According to r2SCAN+rVV10, SnSrOTe (Pbcm, orthorhombic) has a Bader partial charge averaged over Sr sites of 1.53 e, a Bader partial charge averaged over Sn sites of 1.02 e, a Bader partial charge averaged over O sites of -1.38 e and a Bader partial charge averaged over Te sites of -1.17 e.
At the r2SCAN level, Be2Ge2PBi2As (P1, triclinic) shows a mean separation ⟨d⟩ between bismuth and its 4 closest neighbors of 2.628 Å.
At the HSE06 level, the (001) surface of SbAs3Se6 (P21/m) (ending in Se over As, from the bulk band edges) shows a VBM depth below vacuum of 5.31 eV.
As measured, KCl (Fm-3m) has a formation enthalpy of -435.9 kJ/mol (sylvite, 298 K). According to vdW-DF-cx, KCl has an enthalpy of formation of -2.12 eV atom⁻¹.
According to r2SCAN+rVV10 with HSE06 band edges, the Ga(Ge) defect in beta-GeSe2 (site 4e at 0.33 0.69 0.23, in the growth that favours it most) has a defect formation energy E^f for a mid-gap Fermi level of 0.27 eV.
According to r2SCAN+U+rVV10, CuMn5O12 (C2/m) has an electron effective mass along the b axis of 2.4 m_0 and a me*[100] of 7.4 m_0.
At the r2SCAN level, a Gd2OSe2(101) slab (Pnma, orthorhombic) (Se (out of GdSe2) termination above GdSe (out of GdSe2) and GdSe) shows a change in distance of the outermost Se atoms from the slab midplane on relaxation of -0.16 Å.
At the HSE06 level, W2SmTlO8 (C2/c, monoclinic) (remark: 4f levels left out) shows a computed min. direct gap of 4.53 eV, a computed band gap including spin-orbit coupling of 4.36 eV and a computed minimum direct band gap with spin-orbit coupling of 4.46 eV.
At the r2SCAN level, CuBaTe2O7 (Ama2, orthorhombic) shows an enthalpy of formation of -1.54 eV atom⁻¹.
At the r2SCAN+rVV10 with HSE06 band edges level, the H(i) defect in luzonite-type Ga3InAs4 shows a (+1/−1) defect level above the top of the valence band of 0.78 eV and a (+1/−1) defect level below the bottom of the conduction band of 0.22 eV.
At the HSE06 level, NiYBaTe3 (C2/m, monoclinic) shows a max abs(m) in Ni atomic spheres of 0.95 μB.
According to HSE06, the B(i) defect in a-Al2MgO4 (remark: this method missed its lab check; a learned potential made the glass) has a σ[ε_vert(+2→+3) − E_VBM] over sites of 0.50 eV and a σ[ε_vert(+1→+2) − E_VBM] over sites of 0.50 eV.
At the r2SCAN+rVV10 level, AgYSrTe3 (P21/m, monoclinic) shows a principal EFG component Vzz at the Y site of -1.82 ×10²¹ V/m² and an EFG asymmetry (Y) of 0.44.
According to r2SCAN, Gd2PbO2 (I4/mmm, tetragonal) has an enthalpy of formation of -2.72 eV atom⁻¹.
Experimentally, CrMnF5 (C2/c) has a = 8.586, b = 6.291, c = 7.381 Å (structure determination, on the paper's own axes). At the r2SCAN level, CrMnF5 (C2/c, monoclinic) shows a lattice parameter along the a axis of 8.595 Å, a unit cell dimension b of 6.280 Å and a lattice parameter c of 7.367 Å.
According to r2SCAN+rVV10, Ta4AlC3(0001) (P63/mmc)/La2Si2O7(011) (P21/c) (remark: this method failed a lab check: work of separation) has a work of separation per unit area of 0.896 J m⁻².